Crystal; Symmetry; Case; Method; Remark; Result; observed
Pd2Te; Cmcm, orthorhombic; -; vdW-DF-cx; -; magnetic moment 0.00 μB/atom; -
LaRh2B2C; I4/mmm, tetragonal; -; DFT (r2SCAN); -; "lowest zone-centre optical mode frequency 105 cm-1; frequency of the highest optical mode at q = 0 neglecting LO–TO splitting 1204 cm-1"; -
K2TlAs2; Pnma, orthorhombic; temperature: 300; Boltzmann equation in PET-MAD, on a structure that the potential relaxed and DFT didn't; -; "average phonon thermal conductivity at 300 K from Boltzmann transport with an ML potential 0.35 W/(m·K); lattice thermal conductivity along the most conductive direction at 300 K from the Boltzmann transport equation with a machine-learned potential 0.41 W/(m·K); phonon thermal conductivity κph in the direction where it is lowest, from the Boltzmann equation with an ML potential at 300 K 0.31 W/(m·K); anisotropy factor κ_lat(max)/κ_lat(min) at T = 300 K from the BTE with MLIP force constants 1.31; mean phonon thermal conductivity κph at 300 K for isotopically pure material (Boltzmann transport, machine-learned force field) 0.35 W/(m·K); average fractional linewidth Γ/ω at T = 300 K from the phonon BTE with an ML potential 4.8 %"; -
Rb6(TeO3)TeF2; Cm, monoclinic; -; DFT (r2SCAN); -; formation enthalpy -1.91 eV/atom; -
Li7Sn2; Cmmm, orthorhombic; -; DFT (r2SCAN); -; "integrated solar absorptance A_sol of an optically flat surface 52 %; plasmonic quality factor −ε1/ε2 at 555 nm 0.00; optical reflectance for 555 nm light 53 %; visible light transmittance of a film 10 nm thick 23 %; reflectance contrast between polarisations at 555 nm 11 points; intermediate principal plasma energy normalized to the largest 0.64"; -
AlInN2; P-4m2, tetragonal; -; optB88-vdW; -; K0 149 GPa; -
PbTiS3; P4mm; -; DFT-PBEsol; doubtful: the gap is so narrow that the bands may be crossed or inverted; calculated band gap Eg 0.06 eV; -
BaSrPt2P2; P-3m1, trigonal; -; r2SCAN+rVV10, for the best-conducting or the mean polarisation; -; lowest plasmon energy for the most conductive or the average polarisation 3.23 eV; -
tin niobate (SnNb2O6); C2/c, monoclinic; -; r2SCAN+rVV10; -; K0 114 GPa; -
Th2Pd2S; I4/mmm, tetragonal; -; r2SCAN+rVV10; -; "theoretical density 10.73 g/cm3; energy above the convex hull of competing phases 2 meV/atom; crystal binding energy relative to isolated atoms 6.30 eV/atom; DOS(EF) 0.36 per eV per atom"; -
ZnSc2S4; Fd-3m, cubic; gap: HSE06, wavelength: 589, thickness: 500; r2SCAN+rVV10; -; calculated Kane energy parameter of the lowest vertical band-to-band transition 0.38 eV; -
rock-salt zirconium(III) nitride; -; -; DFT (r2SCAN); -; magnetic moment 0.00 μB/atom; -
Lu3BBi; Pm-3m, cubic; -; DFT (r2SCAN); -; magnetic moment 0.00 μB/atom; -
PdAu2O4; I41/a, tetragonal; -; r2SCAN+rVV10; -; "theoretical density 8.68 g/cm3; energy above the convex hull of competing phases 142 meV/atom; crystal binding energy relative to isolated atoms 3.54 eV/atom"; -
bromine(III) fluoride (BrF3); P212121, orthorhombic; -; r2SCAN+rVV10; -; "theoretical density 3.72 g/cm3; energy above the convex hull of competing phases -31 meV/atom; crystal binding energy relative to isolated atoms 2.00 eV/atom"; -
bismuth manganese trioxide (BiMnO3); R3c, rhombohedral; -; r2SCAN+rVV10; -; "theoretical density 8.57 g/cm3; crystal binding energy relative to isolated atoms 4.66 eV/atom; DOS(EF) 0.13 per eV per atom"; BiMnO3 (perovskite): density = 8.43 g/cm³ (from unit-cell volume)
rock-salt RbI; Fm-3m; at 1 GPa; DFT-PBEsol; -; K0 16 GPa; RbI (rock salt, Fm-3m) at ambient pressure: bulk modulus = 10.77 GPa (single crystal, 300 K, adiabatic, ultrasonic pulse)
W2MoN3; P-6m2, hexagonal; -; DFT-PBEsol; -; formation enthalpy -0.37 eV/atom; -
LiHfCo2H6; Fm-3m, cubic; -; DFT (r2SCAN); -; K0 155 GPa; -
K2CaOsO6; Fm-3m, cubic; -; DFT-PBE; -; "theoretical density 4.55 g/cm3; crystal binding energy relative to isolated atoms 4.82 eV/atom"; -
ZrMoS4; P-6m2, hexagonal; (0001) plane strained biaxially by +2%; GFN1-xTB (tight binding); doubtful: it relaxed to a cell whose proportions differ from the given one's by over 8%; "strain-induced change in total energy 8.255 meV/atom; half-trace of the in-plane stress tensor (compression negative) 3.251 GPa"; -
InGaAl2O6; R3, rhombohedral; -3.6% biaxial (0001) strain at constant perpendicular cell length; PBE+D3(BJ); -; "directionally averaged hole effective mass (harmonic mean) 2.400 m0; strain-induced change in total energy 47.12 meV/atom; half-trace of the in-plane stress tensor (compression negative) -22.96 GPa"; -
LuTh2Te7; P21/m; no spin; r2SCAN+rVV10; -; "theoretical density 7.83 g/cm3; crystal binding energy relative to isolated atoms 4.74 eV/atom; DOS(EF) 0.096 per eV per atom"; -
NaAlSe2; I4/mcm, tetragonal; -; r2SCAN+rVV10; without LO-TO splitting; highest-frequency Γ mode without LO–TO splitting 413 cm-1; -
Na3BO3; Cmc21; -; DFT (r2SCAN); -; "incompressibility 52 GPa; shear modulus 30 GPa; E-modulus 75 GPa"; -
NaPd3O6; C2/m, monoclinic; -; DFT (r2SCAN); -; "theoretical density 5.19 g/cm3; crystal binding energy relative to isolated atoms 3.73 eV/atom"; -
4H-SiC co-doped with Al (10^20.15 cm⁻³) and Sn (10^19.5 cm⁻³) and grown at 2175 °C with an anion share of 1; -; -; VASP (PBEsol); in holes, at the solubility limit; doping limit in cm⁻³ (log10) 20.68; -
MoWN2; P-6m2, hexagonal; -; DFT-PBEsol; -; minimum optical phonon frequency ω_min at the Γ point (imaginary modes negative) 119.0 cm-1; -
rubidium copper trichloride (RbCuCl3); C2/c, monoclinic; -; DFT (r2SCAN); -; cell volume per atom 25.9 Å^3/atom; RbCuCl3 (Pbcn): volume = 25.63 Å³/atom (diffraction)
Mg2TeSe; Cm, monoclinic; -; PET-OMAD-S (machine-learned potential); -; "transverse acoustic velocity vT in polycrystalline form 1.840 km s⁻¹; ΘD (elastic) 199.4 K"; -
CdZnS2; P-4m2; -; RPBE; without LO-TO splitting; highest-frequency Γ mode without LO–TO splitting 281 cm-1; -
Si2CSn; Fmm2, orthorhombic; uniaxial [001] strain of -1%; DFT-PBE; -; "strain-induced change in total energy 0.855 meV/atom; stress along the uniaxial loading direction (positive for tension) -1.413 GPa"; -